1. Al₂AuTa (P4/mmm): DFT-r2SCAN formation energy per atom -0.33 eV per atom
2. MnFe5Al6 (C2/m): DFT-r2SCAN formation energy per atom -0.20 eV per atom
3. Ag₃Ni₂Ti₃ (P6̄2m): r²SCAN+rVV10 formation energy per atom -0.14 eV per atom
4. V(NH3)3F3 (P21/c): r²SCAN+U+rVV10 formation energy per atom -1.15 eV per atom
5. Ti₅Na₄O₁₂ (C2/m): DFT-r2SCAN formation energy per atom -2.97 eV per atom
6. Y2FeNi2 (Immm): DFT-r2SCAN formation energy per atom -0.26 eV per atom
7. Ga₃Ru₃Co₂ (R3m): DFT-r2SCAN formation energy per atom -0.12 eV per atom
8. MnCuKSe₃ (P2₁/m): DFT-r2SCAN formation energy per atom -0.79 eV per atom
9. Bi₃In₂Hf₉Cs (P3̄m1): r²SCAN+rVV10 formation energy per atom -0.27 eV per atom
10. CdRbAsF₆ (P312): DFT-r2SCAN formation energy per atom -2.39 eV per atom
11. Ga₂AgNi₂ (P4/mbm): DFT-r2SCAN formation energy per atom -0.23 eV per atom
12. SbSe₃ (P1̄): DFT-r2SCAN formation energy per atom -0.16 eV per atom
13. Fr2KScI6 (Fm-3m): DFT-PBEsol formation energy per atom -1.58 eV per atom
14. corundum-type Nb₂Mg₄O₉: r²SCAN+rVV10 formation energy per atom -3.07 eV per atom; vs experiment: formation enthalpy = -4424 kJ/mol (powder, DSC heat of reaction of MgO with Nb2O5)
15. AgPdTi (P4/nmm): DFT-r2SCAN formation energy per atom -0.35 eV per atom
16. BiPr₂Te (I4₁/amd): r²SCAN+rVV10 formation energy per atom -1.49 eV per atom
17. Cs3AgHg2F9 (P-3m1): DFT-r2SCAN formation energy per atom -2.15 eV per atom
18. HfTi2Rh2NiAl3 (Amm2): r²SCAN-L formation energy per atom -0.73 eV per atom
19. In₂SiSe₅ (P3̄m1): r²SCAN+rVV10 formation energy per atom -0.35 eV per atom
20. SnPb12Si (R3m): DFT-r2SCAN formation energy per atom 0.22 eV per atom
21. AmCm₃Zr₄O₁₄ (R3̄m): DFT-r2SCAN formation energy per atom -3.63 eV per atom
22. Rb₂GeCl₄ (C2/m): DFT-HSE06 formation energy per atom -1.50 eV per atom
23. Sn₂Rb₂Te₃ (I2₁3): DFT-r2SCAN formation energy per atom -0.66 eV per atom
24. ZnAs2 (P21/c): DFT-HSE06 formation energy per atom -0.24 eV per atom; vs experiment: formation enthalpy = -41.8 kJ/mol (single crystal, 298.15 K)
25. Ca3La2Fe2Nb2As2N6S (I4/mmm): DFT-PBEsol formation energy per atom -1.24 eV per atom
26. SnGa₄Pd₃Ca₂ (P4̄m2): DFT-r2SCAN formation energy per atom -0.66 eV per atom
27. ZrTa5C6 (P-3m1): DFT-r2SCAN formation energy per atom -0.81 eV per atom
28. PtFe3 (R-3m): DFT-HSE06 formation energy per atom -0.19 eV per atom
29. IrPt₂O₆ (P3̄1m): r²SCAN+rVV10 formation energy per atom -0.62 eV per atom
30. cubic V₄GaS₈: MS2 formation energy per atom -1.06 eV per atom
31. Ga₂CaI₆ (R3): r²SCAN+rVV10 formation energy per atom -0.97 eV per atom
32. TlTi2TaS6 (P-31m): DFT-r2SCAN formation energy per atom -1.32 eV per atom